{"formula": "KYMgTe3", "sg": "#63", "xc": "r2SCAN", "density [g/cm³]": 4.23, "energy above competing phases [meV/atom]": 31, "cohesive energy [eV/atom]": 3.69}
{"formula": "NaNpF6", "sg": "#225", "xc": "r2SCAN", "density [g/cm³]": 3.79, "energy above competing phases [meV/atom]": -12, "cohesive energy [eV/atom]": 4.83}
{"formula": "antimony selenoiodide", "sg": "#14", "xc": "PBE0", "computed widest gap near the Fermi level [eV]": 2.597, "computed gap between filled and empty levels [eV]": 2.597, "measured": "SbSeI (Pnma): band gap 1.7 eV (powder, diffuse reflectance)"}
{"formula": "NbBeSi", "sg": "#194", "xc": "PBEsol with the coupling to phonons", "Sommerfeld coefficient γ [mJ/(mol K²)]": 3.22}
{"formula": "MgTi11Si8", "sg": "#83", "xc": "PET-MAD-S 1.6 (machine-learned potential)", "shear modulus (Hill average) [GPa]": 98.59, "Young's modulus (Hill average) [GPa]": 234.1, "elastic constant C11 [GPa]": 270.0, "elastic constant C12 [GPa]": 51.54, "elastic constant C13 [GPa]": 75.03, "elastic constant C33 [GPa]": 187.4}
{"formula": "niobium phosphide", "sg": "#187", "xc": "r2SCAN", "remark": "doubtful", "resistivity from phonons at 300 K (in the basal plane) [μΩ cm]": 32.58, "resistivity from phonons at 300 K (along c) [μΩ cm]": 14.87, "electron-phonon coupling constant λ": 0.094, "electrons' mean free path at 300 K [nm]": 20.25, "measured": "NbP (I41md): resistivity 73 μΩ cm (300 K); NbP (non-centrosymmetric tetragonal, I41md): resistivity 33 μΩ cm (single crystal, 300 K, electrical transport)"}
{"formula": "Cs3Mn2GeCl9", "sg": "R3m", "xc": "r²SCAN+rVV10", "formation energy [eV per atom]": -1.9}
{"formula": "niobium triselenide", "sg": "#71", "xc": "r²SCAN+rVV10", "magnetic moment [μB per atom]": 0.0}